Simulation summary

fluorite-type SrCl₂, +3% isotropic strain within the (001) plane
functional: LAK
energy relative to the unstrained cell: 12.32 meV/atom
mean in-plane stress, positive in tension: 2.398 GPa

L12 ZnPt₃ (space group Pm3̄m)
functional: DFT-LDA
volume: 14 Å³/atom
expt.: volume = 14.75 Å³/atom (diffraction)

rock-salt ZrC
functional: SCAN
density of states within about 0.4 eV of the Fermi level: 0.141 states/eV per atom

layer of AlAs on +0.5%-strained Ga₂PAs, starting with the cation plane
functional: r2SCAN
remark: positive if it keeps its carrier in the second material
valence band offset: 0.234 eV
conduction band offset: -0.0964 eV

tetragonal NaLaZr₂O₆ (space group I4̄2m)
functional: GGA-PBE
volume: 14 Å³/atom

tetragonal SrRuO₄ (space group I4₁/a)
functional: GGA-PBE
calculated band gap: 0.4 eV

tetragonal PbF₂ (space group I4/mmm)
functional: r2SCANh
calculated band gap: 4.4 eV
expt.: PbF2 (CaF2 type, Fm-3m): band gap = 5.0 eV (approximate)

tetragonal PbAuF₃ (space group I4/mmm)
functional: HSE
net magnetic moment: 0.0 μB/atom

trigonal Hg₃S₂Se (space group P31m)
functional: Stillinger-Weber (force field)
bulk modulus: 62 GPa

hexagonal ordered Sr₀.₅Ca₀.₅O (space group P6̄m2), (112̄0) surface, 5.1 Å thick film
functional: PBE+D3(BJ)
remark: doubtful: it includes the strain energy of another functional's geometry
surface energy: 1.4 J/m2

tetragonal ordered Na₀.₅Li₀.₅HgBi (space group P4̄m2)
functional: PET-OMAD, quasi-harmonic to first order, on a structure that the potential relaxed and DFT didn't
mean linear thermal expansion at 300 K by a learned potential: 23.8 10⁻⁶/K
mean Grüneisen parameter at 300 K by a learned potential: 1.86
thermal pressure coefficient at 300 K by a learned potential: 2.77 MPa/K
thermal expansion along a at 300 K by a learned potential: 24.4 10⁻⁶/K
thermal expansion along b at 300 K by a learned potential: 24.4 10⁻⁶/K
thermal expansion along c at 300 K by a learned potential: 22.6 10⁻⁶/K

tetragonal Na₃VO₄ (space group I4̄2m)
functional: r²SCAN
lattice constant a: 4.987 Å
lattice constant c: 9.469 Å

orthorhombic PrRh₂IrB₂ (space group Cccm)
functional: r2SCAN+rVV10
density: 11.47 g/cm³
energy above competing phases: 30 meV/atom
states at Fermi level: 0.48 per eV per atom

ScRhAl (space group P-62m)
functional: r²SCAN
net magnetic moment: 0.0 μB/atom

In2Ni (space group I4/mcm)
functional: r²SCAN
formation energy: -0.1 eV/atom

hexagonal Mn₄SnSb₃ (space group P6̄m2)
functional: r²SCAN
net magnetic moment: 1.8 μB/atom